First-principles data

* trigonal SnS2(0001) on hexagonal BaAgSb(0001): r2SCAN+rVV10 separation work 0.757 J m-2, shortest interatomic distance across the interface 3.09 Å, interface dipole 3.73 eV
* Sn2La5P2 (Cmce): r2SCAN+rVV10 optical dielectric constant (real part, 633 nm) 5.4, Im(ε) at 633 nm 13
* EuMn7O12 (Im-3): HSE06 largest sphere-integrated Eu moment magnitude 6.22 Bohr magnetons, largest sphere-integrated Mn moment magnitude 3.48 Bohr magnetons [expt.: EuMn7O12 (monoclinic quadruple perovskite I2/m, C2/m): ordered moment 3.24 μB (for Mn, 1.5 K, neutron powder diffraction)]
* α-Al(111) on oP10-CrB4(001), coincidence cell 2: r2SCAN+rVV10 separation work 3.27 J m-2, shortest interatomic distance across the interface 2.31 Å, Φ(Al) − Φ(CrB4) -0.768 eV
* CrSeBr (P3m1): r2SCAN+rVV10 shifted to the HSE06 gap theoretical blueshift of the absorption onset from the bandgap 0.53 eV, direct-transition absorption onset at α = 10 × 10⁴ cm⁻¹ 2.73 eV, absorption coefficient at 589 nm from direct transitions 0.00 per μm, ideal solar cell efficiency for a 0.5 μm thick absorber with direct absorption only 8.7 %
* SiSe2 (P21/c), uniaxially strained by -3% along [010]: PBE0-1/3 theoretical Eg (direct) 4.476 eV
* amorphous tungsten-oxygen (25 at.% W and 75 at.% O), Mo(W) defect: HSE06 (remark: this method missed its lab check; a learned potential made the glass; only 2 of 6 sites gave a value) σ of the vertical level E − EV over sites, q = -2 → -1 0.25 eV
* Sr2TiO9P2 (Cc), Ho(Sr) defect, Wyckoff site 4a, x = 0, y = 0.38, z = 0.5: r2SCAN with HSE06 band edges (remark: further charges may be stable) 300 K emission peak width (FWHM) for capture of a VBM hole by the 0 charge state 0.70 eV